Simulation summary

Calculations on Be2MnF6 (space group C2/c) with PET-OMat, harmonic (on a structure that the potential relaxed and DFT didn't) yield an upper-to-lower edge frequency ratio of the lowest phonon band gap (machine-learning potential, 1 if no gap) of 1.1, a zero-point vibrational energy (ZPVE) from a machine-learning interatomic potential of 69.6 meV per atom, a vibrational entropy at 298 K from a machine-learning potential of 186.3 J/(mol K) and a lattice specific heat C_v at 298 K (harmonic phonons, ML potential) of 167.4 J/(mol K).
With PBEsol, harmonic, at constant volume, we obtain for InSm₂Ge₂ (space group No. 127) a harmonic C_v(298 K) from PBEsol of 121.0 J/(mol K).
Calculations on KRbF₂ (space group No. 123) with GGA-PBEsol yield a mean linear expansion coefficient α at 300 K of 35.47 10⁻⁶/K, a mean Gruneisen parameter ⟨γ⟩ (300 K) of 1.716, an isobaric heat capacity at 300 K of 100.80 J/(mol K) and an entropy S at T = 298.15 K of 150.16 J/(mol K).
Calculations on tetragonal TiH₂ with GGA-PBEsol yield a lowest optical-branch frequency at the BZ center (negative for an imaginary mode) of 1145 cm-1, a mean linear expansion coefficient α at 300 K of 5.406 10⁻⁶/K, a mean Gruneisen parameter ⟨γ⟩ (300 K) of 1.105, an isobaric heat capacity at 300 K of 27.744 J/(mol K) and an entropy S at T = 298.15 K of 26.982 J/(mol K). In experiments on TiH2 (I4/mmm), the heat capacity is 30.3 J/(mol K) (298.15 K) and the standard entropy is 29.7 J/(mol K) (298.15 K). In experiments on TiH2 (Fm-3m), the linear thermal expansion coefficient is 12.53 10⁻⁶/K (powder, 303 to 673 K, in-situ EXAFS).
With PBEsol, harmonic, at constant volume, we obtain for Ho3ScAs4 (space group Pm-3m) (element: Sc) a harmonic C_v(298 K) from PBEsol of 190.4 J/(mol K).
Calculations on AgYS₂ (space group No. 166) with r2SCAN+rVV10, harmonic yield a r2SCAN first phonon gap ω_top/ω_bottom (no gap = 1) of 1.09, a zero-point energy (r2SCAN) of 29.1 meV per atom, a vib. entropy (298 K, r2SCAN) of 154.8 J/(mol K) and a r²SCAN-calculated harmonic lattice heat capacity C_v at 298 K of 94.0 J/(mol K).
Calculations on L21 InCu₂Sc with GGA-PBEsol yield a lowest optical-branch frequency at the BZ center (negative for an imaginary mode) of 121.1 cm-1, a mean linear expansion coefficient α at 300 K of 14.14 10⁻⁶/K, a mean Gruneisen parameter ⟨γ⟩ (300 K) of 1.905, an isobaric heat capacity at 300 K of 98.40 J/(mol K) and an entropy S at T = 298.15 K of 145.40 J/(mol K).
Calculations on monoclinic MgBa₂Si₂O₇ with r2SCAN, quasi-harmonic to first order, at constant pressure, with the electrons' part, if any yield a C_P (r²SCAN, T = 300 K) of 215 J/(mol K).
Calculations on BaCd (space group R-3m) with PET-OMAD-S (machine-learned potential) yield a mean linear expansion coefficient α at 300 K of 20.84 10⁻⁶/K, a mean Gruneisen parameter ⟨γ⟩ (300 K) of 1.266, an isobaric heat capacity at 300 K of 50.66 J/(mol K) and an entropy S at T = 298.15 K of 112.84 J/(mol K).
With PBEsol, harmonic, we obtain for NaCs₃Te₂ (space group No. 63) (element: Cs) an upper bound over lower bound of the lowest phononic bandgap from DFT-PBEsol (taken as 1 without a gap) of 1.6, an E_ZPE from PBEsol phonons of 12.8 meV per atom, a vibrational entropy at 298 K (PBEsol) of 341.4 J/(mol K), an average Cs vibrational frequency (PBEsol) of 48 cm-1, a Cs-sublattice mean force constant with the PBEsol functional of 20 N/m and a Cs RMS thermal displacement per Cartesian direction at 0 K from PBEsol of 0.0556 Å.
Calculations on rock salt ScN with GGA-PBEsol yield a mean linear expansion coefficient α at 300 K of 7.639 10⁻⁶/K, a mean Gruneisen parameter ⟨γ⟩ (300 K) of 1.752, an isobaric heat capacity at 300 K of 38.18 J/(mol K) and an entropy S at T = 298.15 K of 29.92 J/(mol K). Experimentally, it has a linear thermal expansion coefficient of 8.4 10⁻⁶/K (face-centred cubic, 293 to 1343 K), a heat capacity of 37.1 J/(mol K) (298.15 K) and a standard entropy of 30 J/(mol K).
Calculations on Rb4BeP2 (space group R-3m) with r2SCAN+rVV10, quasi-harmonic to first order, at constant pressure yield a C_P (r²SCAN, T = 300 K) of 165.2 J/(mol K).
With PET-OMAD, quasi-harmonic to first order, at constant pressure (on a structure that the potential relaxed and DFT didn't), we obtain for SnIrZr (space group No. 216) a heat capacity at constant pressure at 300 K by a learned potential of 73.2 J/(mol K).
With PET-OMAD-S (machine-learned potential), we obtain for SnMg₄Ge (space group No. 123) a mean linear expansion coefficient α at 300 K of 18.15 10⁻⁶/K, a mean Gruneisen parameter ⟨γ⟩ (300 K) of 1.477, an isobaric heat capacity at 300 K of 144.06 J/(mol K) and an entropy S at T = 298.15 K of 198.66 J/(mol K).
With PBEsol, quasi-harmonic to first order, at constant pressure, we obtain for BiZnNa (space group No. 129) an isobaric heat capacity C_p at 300 K (PBEsol) of 76.5 J/(mol K).
With a learned potential, harmonic, at constant volume, on a structure that the potential relaxed and DFT didn't, we obtain for MgRuGe (space group Pnma) (element: Ge) a lattice specific heat C_v at 298 K (harmonic phonons, ML potential) of 69.3 J/(mol K).